formula & space group & case & functional & result & experimental value \\
\hline
ordered ZnS0.5Se0.5 & Cm, no. 8 & - & DFT-r2SCAN & a-axis length 14.49 angstrom; lattice constant b 3.903 angstrom; unit-cell parameter c 13.51 angstrom & - \\
Pb5S2SeTe2 & C2, no. 5 & sulfur-site bismuth (Bi_S) (site 1 of 2), 1 in every 6 substituted & DFT-r2SCAN & a-axis length 7.701 angstrom; lattice constant b 22.20 angstrom; unit-cell parameter c 4.409 angstrom; average nearest-neighbor distance at the 6-coordinate dopant site 3.170 angstrom; volumetric strain based on volume per atom 1.450 % & - \\
ZnMn2O4 & I41/amd & - & rVV10 & a-axis length 5.761 angstrom; unit-cell parameter c 9.403 angstrom & a = 8.087 Å (tetragonally distorted spinel) \\
CuGe2As3 & Imm2, no. 44 & - & DFT-r2SCAN & a-axis length 3.970 angstrom; lattice constant b 11.83 angstrom; unit-cell parameter c 5.621 angstrom; density 5.453 g cm⁻³; average nearest-neighbour interatomic distance 2.376 angstrom & - \\
Ta2Rh2In & I4/mmm, no. 139 & - & DFT-r2SCAN & a-axis length 3.132 angstrom; unit-cell parameter c 17.21 angstrom; density 13.43 g cm⁻³; average nearest-neighbour interatomic distance 2.717 angstrom & - \\
Y5Sn3 & P6_3/mcm, no. 193 & - & PBE0 & a-axis length 8.935 angstrom; unit-cell parameter c 6.577 angstrom & a = 8.902, c = 6.536 Å (hexagonal, hP16) \\
TiTa7 & P4/mmm, no. 123 & uniaxial strain ε = +1% along [001] & DFT-r2SCAN & a-axis length 4.659 angstrom; unit-cell parameter c 6.645 angstrom; density 15.14 g cm⁻³; average nearest-neighbour interatomic distance 2.857 angstrom; shortest Ti nearest-neighbour distance 2.868 angstrom; longest Ti bond length in the first coordination shell 2.868 angstrom & - \\
Rb2SrSn2Se4 & C2/m, no. 12 & selenium-site phosphorus (P_Se) (7-fold site), 1 in every 12 substituted & DFT-r2SCAN & a-axis length 18.08 angstrom; lattice constant b 4.196 angstrom; unit-cell parameter c 8.838 angstrom; mean separation between the doped site and its nearest neighbour (NN) 2.427 angstrom; volumetric strain based on volume per atom -1.478 % & - \\
Y3Ni2Ag3 & P-62m, no. 189 & +1% biaxial strain parallel to (0001) & DFT-r2SCAN & a-axis length 7.256 angstrom; unit-cell parameter c 3.593 angstrom; density 7.173 g cm⁻³; average nearest-neighbour interatomic distance 2.838 angstrom; shortest Ni nearest-neighbour distance 2.827 angstrom; longest Ni bond length in the first coordination shell 2.858 angstrom & - \\
cubic Laves phase LuAl2 & - & - & DFT-r2SCAN & a-axis length 7.708 angstrom & a = 7.742 Å (powder XRD) \\
YScInN3 & P3m1, no. 156 & -2% biaxial strain parallel to (0001) & DFT-r2SCAN & a-axis length 3.273 angstrom; unit-cell parameter c 8.103 angstrom; density 6.421 g cm⁻³; average nearest-neighbour interatomic distance 2.299 angstrom; shortest Sc nearest-neighbour distance 2.252 angstrom; longest Sc bond length in the first coordination shell 2.301 angstrom & - \\
ZrSnO4 & Cmmm, no. 65 & at 2 GPa & DFT-HSE06 & a-axis length 6.758 angstrom; lattice constant b 6.824 angstrom; unit-cell parameter c 3.203 angstrom; density 6.159 g cm⁻³; average nearest-neighbour interatomic distance 2.063 angstrom; shortest Zr nearest-neighbour distance 2.079 angstrom & - \\
K3Mo10O30 & C2/m & - & DFT-r2SCAN & a-axis length 18.476 angstrom; lattice constant b 7.530 angstrom; unit-cell parameter c 10.008 angstrom; lattice angle β 118.65 deg & - \\
Li2MgGeTe4 & I-4 & +1% biaxial strain in the (001) plane & DFT-r2SCAN & a-axis length 6.527 angstrom; unit-cell parameter c 11.91 angstrom; density 4.066 g cm⁻³; average nearest-neighbour interatomic distance 2.675 angstrom; shortest Te nearest-neighbour distance 2.601 angstrom; longest Te bond length in the first coordination shell 2.871 angstrom & - \\
Sc2NbB6 & P6/mmm, no. 191 & - & DFT-r2SCAN & a-axis length 5.393 angstrom; unit-cell parameter c 3.436 angstrom; density 4.752 g cm⁻³; average nearest-neighbour interatomic distance 2.019 angstrom & - \\
lithium peroxide (LiO) & C2/m, no. 12 & - & DFT-r2SCAN & a-axis length 5.614 angstrom; lattice constant b 3.477 angstrom; unit-cell parameter c 3.870 angstrom; density 2.181 g cm⁻³; average nearest-neighbour interatomic distance 1.732 angstrom; interaxial angle β in the conventional cell 112.3 deg & LiO (P63/mmc): density 2.31 g/cm³ \\
2D layered perovskite cesium antimony iodide & - & - & revPBE+D3 & a-axis length 8.435 angstrom; unit-cell parameter c 10.414 angstrom & a = 8.407, c = 10.399 Å (layered polymorph, 300 K, powder XRD) \\
NaAsS2 & P21/c & - & PBE+D3 & a-axis length 5.734 angstrom; lattice constant b 11.167 angstrom; unit-cell parameter c 5.513 angstrom; lattice angle β 92.59 deg & - \\
ordered AlP0.8As0.2 & I-4, no. 82 & - & DFT-r2SCAN & a-axis length 8.714 angstrom; unit-cell parameter c 5.512 angstrom; density 2.648 g cm⁻³; average nearest-neighbour interatomic distance 2.378 angstrom; shortest As nearest-neighbour distance 2.443 angstrom; longest As bond length in the first coordination shell 2.443 angstrom & - \\
Ni2P & P-62m & - & DFT-r2SCAN & a-axis length 5.816 angstrom; unit-cell parameter c 3.365 angstrom & a = 5.865, c = 3.387 Å (hexagonal) \\
τ-MnAl & P4/mmm & - & DFT-r2SCAN & a-axis length 2.715 angstrom; unit-cell parameter c 3.653 angstrom; density 5.054 g cm⁻³; average nearest-neighbour interatomic distance 2.649 angstrom; shortest Mn nearest-neighbour distance 2.649 angstrom; longest Mn bond length in the first coordination shell 2.715 angstrom & a = 2.77, c = 3.54 Å (τ, tetragonally distorted CsCl type); MnAl (τ (L1_0), P4/mmm): density 5.2 g/cm³ \\
orthorhombic barium disilicide & - & silicon-site chlorine (Cl_Si) (site 1 of 3), dopant: Cl, 3.12% & DFT-HSE06 & a-axis length 8.914 angstrom; lattice constant b 6.737 angstrom; unit-cell parameter c 11.68 angstrom; average nearest-neighbor distance at the 3-coordinate dopant site 3.135 angstrom; volumetric strain based on volume per atom 0.245 % & - \\
beta-tin monosulfide & - & - & DFT-HSE06 & a-axis length 4.081 angstrom; lattice constant b 11.74 angstrom; unit-cell parameter c 4.085 angstrom; density 5.116 g cm⁻³; average nearest-neighbour interatomic distance 2.560 angstrom; shortest Sn nearest-neighbour distance 2.560 angstrom & SnS (orthorhombic, Pnma): density 5.08 g/cm³ \\
HgTl2PbCl4 & C2/m, no. 12 & -3% biaxial strain parallel to (100) & DFT-r2SCAN & a-axis length 14.18 angstrom; lattice constant b 4.240 angstrom; unit-cell parameter c 8.734 angstrom; density 6.471 g cm⁻³; average nearest-neighbour interatomic distance 3.008 angstrom; shortest Cl nearest-neighbour distance 2.872 angstrom & - \\
YHBrI & P6_3mc, no. 186 & - & HSE06+D3 & a-axis length 3.898 angstrom; unit-cell parameter c 15.09 angstrom; density 4.961 g cm⁻³; average nearest-neighbour interatomic distance 2.625 angstrom & - \\
Fe5Co3 & I4/mmm, no. 139 & - & DFT-r2SCAN & a-axis length 4.005 angstrom; unit-cell parameter c 11.36 angstrom; density 8.310 g cm⁻³; average nearest-neighbour interatomic distance 2.452 angstrom; shortest interatomic contact 2.450 angstrom & - \\
InGa4Sb5 & R3m & +2.4% biaxial strain in the (0001) plane & DFT-r2SCAN & a-axis length 4.501 angstrom; unit-cell parameter c 53.36 angstrom; density 5.334 g cm⁻³; average nearest-neighbour interatomic distance 2.681 angstrom; shortest Ga nearest-neighbour distance 2.655 angstrom; longest Ga bond length in the first coordination shell 2.726 angstrom & - \\
strontium orthosilicate (Sr2SiO4) & P2_1/m, no. 11 & at 4 GPa & DFT-r2SCAN & a-axis length 5.408 angstrom; lattice constant b 5.559 angstrom; unit-cell parameter c 6.928 angstrom; density 4.535 g cm⁻³; average nearest-neighbour interatomic distance 1.868 angstrom; Si-site bond length averaged over the 4 nearest neighbours 1.631 angstrom & Sr2SiO4 (phase not stated) at ambient pressure: density 4.5 g/cm³ \\
Ru4FeAl3 & P4/mmm, no. 123 & uniaxial strain ε = -0.75% along [001] & DFT-PBEsol & a-axis length 4.187 angstrom; unit-cell parameter c 5.895 angstrom; density 8.695 g cm⁻³; average nearest-neighbour interatomic distance 2.553 angstrom; shortest Ru nearest-neighbour distance 2.545 angstrom; longest Ru bond length in the first coordination shell 3.000 angstrom & - \\
CrIrCo2 & Cmcm & - & DFT-PBEsol & a-axis length 5.099 angstrom; lattice constant b 8.778 angstrom; unit-cell parameter c 4.016 angstrom & - \\
ZrNb5N6 & P-6m2, no. 187 & nitrogen-site carbon (C_N) (site 1 of 3), 1 in every 24 substituted & DFT-r2SCAN & a-axis length 3.004 angstrom; unit-cell parameter c 16.70 angstrom; average nearest-neighbor distance at the 6-coordinate dopant site 2.218 angstrom; volumetric strain based on volume per atom 0.237 % & - \\
ZrTi2VC4 & C2/m, no. 12 & - & DFT-r2SCAN & a-axis length 10.28 angstrom; lattice constant b 3.109 angstrom; unit-cell parameter c 5.384 angstrom; density 5.604 g cm⁻³; average nearest-neighbour interatomic distance 2.149 angstrom; interaxial angle β in the conventional cell 100.0 deg & - \\